First-principles data

Crystal & Symmetry & System & Theory & Remark & Result & experiment \\
\hline
rock salt TaC & - & - & LDA & - & density of states within about 0.2 eV of the Fermi level 0.305 states/eV per atom; mean Fermi velocity 9.758 10⁵ m/s & - \\
Pb3La & Pm-3m, #221 & at a pressure of 8 GPa & PBE & - & density of states within about 0.2 eV of the Fermi level 0.639 states/eV per atom & - \\
auricupride (Cu3Au) & - & - & vdW-DF2 & - & density of states within about 0.2 eV of the Fermi level 0.295 states/eV per atom & - \\
Sn & Fm-3m & - & revPBE & - & density of states within about 0.2 eV of the Fermi level 0.530 states/eV per atom; mean Fermi velocity 15.10 10⁵ m/s & - \\
VAlC2 & R-3m, #166 & - & r2SCAN & - & density of states within about 0.2 eV of the Fermi level 0.216 states/eV per atom; mean Fermi velocity 5.673 10⁵ m/s; Drude plasma energy (mean over directions) 4.591 eV; Drude plasma energy (in the basal plane) 4.833 eV; Drude plasma energy (along c) 4.064 eV; resistivity times mean free path, ρλ (mean over directions) 14.17 10⁻¹⁶ Ω m² & - \\
TiS & P4/nmm, #129 & lattice fixed to that of ZrS & PBEsol & - & density of states within about 0.2 eV of the Fermi level 1.007 states/eV per atom; mean Fermi velocity 3.709 10⁵ m/s; Drude plasma energy (mean over directions) 5.310 eV; Drude plasma energy (in the basal plane) 6.392 eV; Drude plasma energy (along c) 1.693 eV; resistivity times mean free path, ρλ (mean over directions) 8.299 10⁻¹⁶ Ω m² & - \\
SnCd2SSe2 & I4mm, #107 & lattice fixed to that of Pb2SnSSe2 & PBE & - & density of states within about 0.2 eV of the Fermi level 0.181 states/eV per atom & - \\
RuMoWTa & F-43m, #216 & - & AM05 & - & density of states within about 0.2 eV of the Fermi level 0.756 states/eV per atom; mean Fermi velocity 4.019 10⁵ m/s & - \\
PbFe2BaO6 & P4/mmm, #123 & -0.8% (001) biaxial strain & PBEsol & doubtful & density of states within about 0.2 eV of the Fermi level 0.251 states/eV per atom; spin polarisation near the Fermi level -9.08 %; energy relative to the unstrained cell 1.494 meV/atom & - \\
hcp La & P63/mmc & at 4 GPa & PBE & - & density of states within about 0.2 eV of the Fermi level 1.745 states/eV per atom; mean Fermi velocity 3.561 10⁵ m/s & - \\
PdLi2H2 & I4/mmm, #139 & - & PBEsol & - & density of states within about 0.2 eV of the Fermi level 0.093 states/eV per atom; Drude plasma energy (mean over directions) 3.386 eV; Drude plasma energy (in the basal plane) 4.077 eV; Drude plasma energy (along c) 1.079 eV; resistivity times mean free path, ρλ (mean over directions) 33.44 10⁻¹⁶ Ω m²; resistivity times mean free path, ρλ (in the basal plane) 23.07 10⁻¹⁶ Ω m² & - \\
body-centered tetragonal In & - & +1.5% (001) biaxial strain & LDA & - & density of states within about 0.2 eV of the Fermi level 0.453 states/eV per atom; mean Fermi velocity 14.74 10⁵ m/s; Drude plasma energy (mean over directions) 10.43 eV; Drude plasma energy (in the basal plane) 10.53 eV; Drude plasma energy (along c) 10.22 eV; resistivity times mean free path, ρλ (mean over directions) 7.187 10⁻¹⁶ Ω m² & unstrained In (I4/mmm): plasma energy 10.9 eV (unrestricted Drude plus two-Lorentz fit) \\